First-principles data

W2MoSe6 (P-6m2, no. 187); rev-vdW-DF2; average volume per atom 21 Å³ per atom
NaInSe2 (R-3m, no. 166); BLYP; average volume per atom 26 Å³ per atom; vs experiment: volume 23.79 Å³/atom (diffraction)
K2Mg2AsP (P4mm, no. 99); r2SCAN+rVV10; average volume per atom 25 Å³ per atom
ordered Hg0.25Zn0.75S (Cm, no. 8), at a pressure of 0.5 GPa; PBEsol+D3(BJ); average volume per atom 20 Å³ per atom
alpha-BeH2 (Ibam, no. 72); PBEsol; average volume per atom 7 Å³ per atom; vs experiment: volume 8.09 Å³/atom (diffraction)
Li2RbPSe4 (I-42m, no. 121); r2SCAN; average volume per atom 26 Å³ per atom
NbZrB2 (Amm2); r2SCAN; average volume per atom 12 Å³ per atom
Na2In2SiS6 (Cc, no. 9); HSE06; average volume per atom 26 Å³ per atom; vs experiment: volume 24.43 Å³/atom (293 K, diffraction)
Ta3Ni2Pt3 (Immm, no. 71); r2SCAN; average volume per atom 15 Å³ per atom
Sr2LaIr8Ge6Si2Bi (P4/mmm, no. 123); r2SCAN; average volume per atom 18 Å³ per atom
CrP (I41md, no. 109); r2SCAN; average volume per atom 12 Å³ per atom; vs experiment: CrP (Pnma): volume 12.47 Å³/atom (diffraction)
ScPd6Zn5 (Cmmm, no. 65); r2SCAN; average volume per atom 14 Å³ per atom
Ag6In2SnSb (P-6m2, no. 187); SevenNet-0 (machine-learned potential); average volume per atom 23 Å³ per atom
chalcopyrite CuGaS2; r2SCAN; average volume per atom 19 Å³ per atom; vs experiment: volume 18.72 Å³/atom (diffraction)
Ba2Zn2Al3 (C2/m); r2SCAN; average volume per atom 28 Å³ per atom
CoPdSb4 (P2/m, no. 10); r2SCAN; average volume per atom 22 Å³ per atom